DFT results

La2Ni2AsP in P-6m2, #187 by HISS → calculated band gap 0.00 eV
BiSbTe3 in Pmn2_1, #31 by HSE06+D3(BJ) → calculated band gap 0.79 eV
NaBr7 in P-1 by HSE06 → calculated band gap 2.45 eV
Mg4MnS5 in C2/m, #12 by HSE06 → calculated band gap 3.45 eV
WPd3 in P4/mmm, #123 by HSE06 → calculated band gap 0.00 eV
Ag2MgPdF6 in C2/m, #12 by HSE06 → calculated band gap 3.21 eV
La2IrRhB2N2 in P-4m2, #115, (001) face, thickness t = 15.0 Å by r2SCAN → calculated band gap 0.00 eV
YScInN3 in Imm2, #44 by PBEsol → calculated band gap 1.11 eV
Ag2CuSO3F4 in P1 by HSE06 → calculated band gap 3.71 eV
BaLaNiO4 in I4mm, #107 by HSE06 → calculated band gap 0.00 eV
MnPo2O6 in P21/c by HSE06 → calculated band gap 3.33 eV
YScAs2 in P4/mmm, #123 by HSE06 → calculated band gap 0.00 eV
TaFe in Pm-3m, #221, (110) face, thickness t = 8.6 Å by HISS → calculated band gap 0.00 eV
half-Heusler zirconium nickel tin by r²SCANh → calculated band gap 0.89 eV; vs experimental value: band gap 0.46 eV (activation of high-temperature resistivity)
ZrNbAlC in P-6m2, #187 by r2SCAN → calculated band gap 0.00 eV
Ra2RhNbO6 in Fm-3m, #225 by HSE06 → calculated band gap 2.67 eV